* Zr2N2Se in P63/mmc, (10-11) surface, 9.2 Å film: HISS calculated smallest direct gap 2.181 eV
* cubic RhRb3H6 in Fm-3m, no. 225, (110) facet, film thickness 12.2 Å: MS0 calculated smallest direct gap 2.555 eV
* BiF2Cl, slab model of the (001) surface, ≈14-Å-thick layer with the outermost F substituted by Br, indices in the ordered crystal's lattice basis: DFT-LDA calculated smallest direct gap 2.820 eV
* orthorhombic Ta2O5 in Cmmm, no. 65: DD-RSH-CAM calculated smallest direct gap 5.149 eV [measured: Ta2O5 (Amm2): band gap 4.0 eV (powder, diffuse reflectance)]